## FePd3 (AuCu3 type, Pm-3m, 4 atoms per cell, 296 K, ordered, about 12% Pd on Fe sites, neutron powder diffraction)
Experimental results
unit cell volume: 57.16 Å³, or 14.29 Å³ per atom

## YbIn5Ir (P4/mmm, Z = 1, diffraction)
Experimental results
unit cell volume: 158 Å³, or 22.57 Å³ per atom